With r²SCAN+rVV10, we obtain for H12N8NiO6 (P-3c1) an effective mass of electrons of 8.00 m_0. Calculations on Li3AuGa2 (I41/amd) with DFT (r2SCAN) yield a spectral position of the reflectivity minimum of 420 nm and a reflectivity at the dip wavelength of 25 %. Calculations on S on O's site in moganite (SiO2) (C2/c) (site 8f at 0.11 0.16 0.93) with r²SCAN with HSE06 band edges (remark: further charges may be stable) yield an E(0/+) - E_VBM of 1.74 eV and an E_CBM - E(0/+) of 6.03 eV. Calculations on NaNdO8S2 (P-1) with hybrid DFT (HSE06) (remark: 4f levels left out) yield a computed lowest direct bandgap of 7.65 eV. Calculations on the Al2SeSi(110) surface (I-42d) (8.0-Å-thick slab) with DFT (PBEsol) yield a surface energy of 0.74 J/m2. With r²SCAN with HSE06 band edges, we obtain for Al substituting for Si (AlSi) in BaO10Sc2Si3 (P2_1/m) (site 2e, (x, y, z) = (0.43, 0.25, 0.01), μ limit with the lowest defect E_form) (remark: further charges may be stable) a formation energy ΔE_f with the Fermi level at the center of the bandgap of -0.19 eV. Calculations on Rb3Ru2O6 (R3) with DFT (r2SCAN) yield an average atomic basin volume of rubidium from Bader analysis of 25.8 Å^3, an average atomic basin volume of ruthenium from Bader analysis of 10.8 Å^3 and an average atomic basin volume of oxygen from Bader analysis of 15.2 Å^3. Calculations on Ca4GeN4 (P2_1/c) with DFT (r2SCAN) yield a principal EFG component V_zz at the Ge site of 3.67 ×10²¹ V/m², a η_Q(Ge) of 0.80, a Ge quadrupolar coupling constant C_Q (absolute value) of 17.4 MHz and a highest ν_NQR(Ge) of 2.74 MHz. Calculations on Sb substituting for Hg (SbHg) in AlGaHgS3Se (P1) (1 in every 5 substituted) with r²SCAN+rVV10 yield a cell spin magnetic moment of 1 μB and a largest atomic spin magnetic moment of 0.306 μB. Calculations on Sc substituting for Y in Y2Cu6Al (P-3m1) (1 in 6) with optB88-vdW yield a D(E) averaged from about 0.4 eV below to about 0.4 eV above E_F of 0.512 states/eV per atom. Calculations on a neutral O vacancy (VO) (next to 1 Ir) in InIrO8Sc2 (Cmmm) (periodic cell with 24 atoms) with DFT (LDA) yield a D(E) averaged from about 0.4 eV below to about 0.4 eV above E_F of 0.468 states/eV per atom. Calculations on p-type transport in GeN4SnZn2 (I-4) with r²SCAN+SOC (remark: The undoped crystal's own electrons and holes change the coefficient by 10 μV/K or more up to 10¹⁸ per cm³ at 900 K, and the second set's often at heavier doping and lower temperature too. Those values hang on the gap, and on giving electrons and holes the same relaxation time. r2SCAN usually makes a gap too narrow. HSE06 gives these bands a gap of 2.03 eV) yield a 300 K Seebeck coefficient when doped to 1e+18 carriers per cubic centimeter of 663 μV K⁻¹, a 300 K Seebeck coefficient when doped to 1e+19 carriers per cubic centimeter of 465 μV K⁻¹, a 300 K Seebeck coefficient when doped to 1e+20 carriers per cubic centimeter of 270 μV K⁻¹ and a 300 K Seebeck coefficient when doped to 1e+21 carriers per cubic centimeter of 101 μV K⁻¹. With DFT (r2SCAN), we obtain for C2Hf4PS (P-6m2) a spectral position of the reflectivity minimum of 490 nm and a reflectivity at the dip wavelength of 36 %. Calculations on AgInS2 (Ama2) with PET-OMAD-S (machine-learned potential) yield a volume of 24.0 A^3/atom. Experimentally, AgInS2 (R-3m) has a volume of 19.76 Å³/atom (diffraction). With r²SCAN+rVV10, we obtain for Bi5In (Cmmm) a bare Drude plasma energy of 6.40 eV, a smallest principal Drude plasma energy ħω_p of 5.68 eV, a lowest-energy plasmon of 13.04 eV, a −ε′/ε″ (633 nm) of 1.1, a percentage of solar radiation absorbed by an opaque slab of 20 % and a visible light transmittance of a 10 nm film of 15 %. With DFT (r2SCAN), we obtain for In2MgZr2 (P4/mbm) a spectral position of the reflectivity minimum of 550 nm and a reflectivity at the dip wavelength of 45 %. With DFT (LDA), we obtain for Ge substituting for Al (GeAl) in Al2LaY (P4/mmm) (1 in every 16 substituted) (remark: doubtful: it includes the strain energy of another functional's geometry) an energy of substitution of -0.52 eV. With r²SCAN+rVV10, we obtain for AlNbO4 (001) with an InGaN2 (100) [wurtzite (11-20)] overlayer a work of interfacial separation of 0.938 J/m2, a shortest interatomic distance across the interface of 1.98 Å and a dipole potential step across the interface of -0.434 eV. Calculations on FeCoRh2 (I-4m2) with DFT (r2SCAN) yield a volume of 13.0 A^3/atom. Calculations on BiGa2Sn2 (I4/mmm) with DFT (r2SCAN) yield a unit-cell edge length a of 3.922 Å, a c-axis lattice parameter of 16.32 Å, a density of 7.749 g/cm^3, a mean nearest-neighbour distance of 2.958 Å and a min. internuclear distance of 2.773 Å. Calculations on Te2TlY (R-3m) with perturbation theory (r²SCAN) yield an ion-clamped dielectric constant passed to AMSET of 8.9. With DFT (r2SCAN), we obtain for Ga3IrSr (I4mm) a N(E_F) of 0.47 per eV per atom. With DFT (r2SCAN), we obtain for ScHfPd3 (C2/m) a principal EFG component V_zz at the Sc site of 1.30 ×10²¹ V/m², a η_Q(Sc) of 0.11, a Sc quadrupolar coupling constant C_Q (absolute value) of 6.90 MHz, a highest ν_NQR(Sc) of 1.48 MHz, a principal EFG component V_zz at the Hf site of 5.92 ×10²¹ V/m² and a η_Q(Hf) of 0.01. With PBE+D3, we obtain for Eu3Fe5O12 garnet a polycrystalline shear modulus G of 56.1 GPa, an E_iso of 148 GPa, a Poisson's ratio of a randomly oriented polycrystal of 0.316, an elastic stiffness constant C11 of 208 GPa, an elastic stiffness constant C12 of 95.9 GPa and an elastic stiffness constant C13 of 95.9 GPa. In experiments on it, the shear modulus is 74.5 GPa (garnet, 298 K, Hill average of single-crystal stiffnesses), the Young's modulus is 192.6 GPa (garnet, 298 K, Hill average of single-crystal stiffnesses), the Poisson's ratio is 0.293 (garnet, 298 K, Hill average of single-crystal stiffnesses), the C11 is 251 GPa (garnet) and the C12 is 107 GPa (ultrasonic velocities). With hybrid DFT (HSE06), we obtain for NbO10V3 (P-4m2) a high-frequency dielectric constant of 4.78, a real part of the refractive index of 2.19, a birefringence δ of 0.543, a sub-bandgap reflectance of 0.139 and an electronic part of the polarisability (α_el) of 23.9 Å³ per formula unit. With DFT (r2SCAN), we obtain for Al2TaO5 (P1) a density of 6.71 g/cm^3 and a decomposition energy ΔE_d (compound minus competing phases) of 70 meV/atom. With DFT (r2SCAN), we obtain for YAB (Al3B4O12Y) (R32) (evaluated at temperature T = 300 K) a lattice thermal conductivity along the a axis of 10 W m-1 K-1, a lattice thermal conductivity along the b axis of 10 W m-1 K-1 and a lattice thermal conductivity along the c axis of 11 W m-1 K-1. As measured, Al3B4O12Y (R32) has a thermal conductivity of 11.891 W/(m K) (single crystal, along a) and a thermal conductivity of 11.591 W/(m K) (single crystal, along c). With r²SCAN+rVV10, we obtain for Ir2Te2Y5 (Cmce) a 4d orbital population per Y atom (occupied states) of 2.0, a band center ε_4d − E_F of occupied Y states of -2.58 eV, a 5d orbital population per Ir atom (occupied states) of 8.1, a band center ε_5d − E_F of occupied Ir states of -2.61 eV, a 5s orbital population per Te atom (occupied states) of 1.7 and a band center ε_5s − E_F of occupied Te states of -12.20 eV. With DFT (r2SCAN), we obtain for amorphous Mo70N30 (remark: a learned potential made the glass; some cells are partly ordered; this method failed its lab check) a thermal conductivity at 600 K of 9.68 W m-1 K-1. Calculations on CrFeTe4 (P2/m) with r²SCAN+rVV10 yield a 5p orbital population per Te atom (occupied states) of 4.3 and a band center ε_5p − E_F of occupied Te states of -2.92 eV. Calculations on CaF2 (P6_3/mmc) (at a pressure of 12 GPa) with hybrid DFT (HSE06) yield a volume of 10.8 A^3/atom. When CaF2 (Fm-3m) at ambient pressure is measured, the volume is 13.59 Å³/atom (diffraction). Calculations on BiZr (P2_13) with DFT (r2SCAN) yield a shear modulus of 48.8 GPa, an elastic modulus (E) of 125 GPa, a Poisson ratio of 0.28, a density of 10.2 g/cm^3, a modulus of hydrostatic compression of 97.2 GPa and a universal anisotropy factor A_U of 0.28.